First-principles data

When the YFeB(1 0 0) surface (P4/nmm, no. 129) (3.5 Å film) is calculated with PBEsol+DMFT, the Sommerfeld coefficient γ is 7.458 mJ/(mol K²).
We ran PBEsol+DMFT on ZrPdGeSi (Pmn21) and found that its Sommerfeld coefficient γ is 1.928 mJ/(mol K²).
We ran PBEsol+DMFT on PdNi5Te6Se2 (R3m, no. 160) and found that its Sommerfeld coefficient γ is 30.23 mJ/(mol K²).
When Fe2Co5 (R-3m, no. 166) (on the lattice of Ru2Co5) is calculated with PBEsol+DMFT, the Sommerfeld coefficient γ is 161.28 mJ/(mol K²).
We ran PBEsol+DMFT on NaNiO2 (P2_1/c, no. 14) and found that its Sommerfeld coefficient γ is 38.504 mJ/(mol K²).
We ran PBEsol+DMFT on Cd2Fe3Si (R-3m, no. 166) and found that its Sommerfeld coefficient γ is 168.78 mJ/(mol K²).
We ran PBEsol+DMFT on MoVPtWSe8 (P2) and found that its Sommerfeld coefficient γ is 14.41 mJ/(mol K²).
We ran PBEsol+DMFT on Ni3In (Pm-3m) and found that its Sommerfeld coefficient γ is 25.476 mJ/(mol K²). Experimentally, Ni3In (P63/mmc) has a Sommerfeld coefficient of 51.6 mJ/(mol K²) (with the phonons' share taken from Ni₃Sn, at a low temperature, from the heat capacity, on a sintered polycrystal).
We ran PBEsol+DMFT on Ca2Rh3Zn (R-3m, no. 166) and found that its Sommerfeld coefficient γ is 9.282 mJ/(mol K²).
When NbTe4 (P4/mcc, no. 124) (-1.5% biaxial strain in the (100) plane) is calculated with PBEsol+DMFT, the Sommerfeld coefficient γ is 3.410 mJ/(mol K²).
We ran PBEsol+DMFT on V2Zr3S3Se7 (P3m1) and found that its Sommerfeld coefficient γ is 87.96 mJ/(mol K²).
When Fe4CoGa5 (P4/mmm, no. 123) (-1% biaxial strain in the (001) plane) is calculated with PBEsol+DMFT, the Sommerfeld coefficient γ is 54.24 mJ/(mol K²).
We ran PBEsol+DMFT on LaCoIn5 (P4/mmm, no. 123) and found that its Sommerfeld coefficient γ is 7.693 mJ/(mol K²).
We ran PBEsol+DMFT on ordered MoS0.5Se1.5 (Pmn2_1, no. 31) and found that its Sommerfeld coefficient γ is 1.131 mJ/(mol K²).
We ran PBEsol+DMFT on the (11-20) surface of Cr4ZnC2P (P-6m2) (4.3 Å film) and found that its Sommerfeld coefficient γ is 47.800 mJ/(mol K²).
When Heusler NbCo2Al (Fm-3m, no. 225) (+0.8% biaxial strain in the (001) plane) is calculated with PBEsol+DMFT, the Sommerfeld coefficient γ is 28.408 mJ/(mol K²).
When IrRhZnAl (F-43m, no. 216) is calculated with PBEsol+DMFT, the Sommerfeld coefficient γ is 2.464 mJ/(mol K²).
We ran PBEsol+DMFT on ZrTiGe (P-62m, no. 189) and found that its Sommerfeld coefficient γ is 4.788 mJ/(mol K²).
When C11b Cr2Al (I4/mmm) is calculated with PBEsol+DMFT, the Sommerfeld coefficient γ is 9.843 mJ/(mol K²).
When A15 V3Ga (Pm-3n) is calculated with PBEsol+DMFT, the Sommerfeld coefficient γ is 32.128 mJ/(mol K²). Experiment gives it a Sommerfeld coefficient of 96.8 mJ/(mol K²).
We ran PBEsol+DMFT on Nb4Rh4BiSb3 (P-43m, no. 215) and found that its Sommerfeld coefficient γ is 59.99 mJ/(mol K²).
We ran PBEsol+DMFT on Ni2CuSn (Fm-3m, no. 225) and found that its Sommerfeld coefficient γ is 5.768 mJ/(mol K²).
We ran PBEsol+DMFT on Ta2MoPd (P4/mmm) and found that its Sommerfeld coefficient γ is 7.940 mJ/(mol K²).
When Co3Pt5 (P4/mmm, no. 123) is calculated with PBEsol+DMFT, the Sommerfeld coefficient γ is 130.56 mJ/(mol K²).